DFT results

r2SCAN+rVV10 predicts that Bi2MoO6(100) grown on Ge(110) has a work of interfacial separation of 1.04 J/m2, a minimum interfacial distance of 1.82 Å and a dipole potential step across the interface of 0.00211 eV.
DFT-r2SCAN predicts that Na3WH8 in I-42m has a W spin moment magnitude (with SOC) of 0.27 μ_B.
r2SCAN+rVV10 gives Tl4NpO5 in I4/m a κ-weighted median phonon MFP (r2SCAN, BTE, 300 K) of 8.9 nm and a r2SCAN BTE 4ph share of heat-carrying phonon scattering at room temperature of 17.7 %.
DFT-r2SCAN predicts that Al2Y5Ge in #140 has a log-log slope of magnetic moment versus volume of -2.71 and a K of 54.9 GPa.
r2SCAN+rVV10 predicts that Cs2PSe5 in #2 has a hydrostatic pressure coefficient of the energy gap of -129 meV/GPa, a calculated ∂Eg/∂(ln V) of 1.78 eV, a calculated volume deformation potential of the minimum direct band gap of 0.47 eV and a K of 13.7 GPa.
DFT-r2SCAN gives Cs2H2SiP4O14 in #2 a V/N of 14.6 A^3/atom. When it is measured, the volume is 14.38 Å³/atom (diffraction).
r2SCAN+rVV10 gives Nb(110) grown on SiC(110) [F-43m] (remark: this method failed a lab check: work of separation) a work of interfacial separation of 4.10 J/m2.
DFT-r2SCAN predicts that SnAu in #225 has an imaginary part of the interband dielectric function at 3 eV of 4.8 and an imaginary part of the interband dielectric function at 5 eV of 2.9.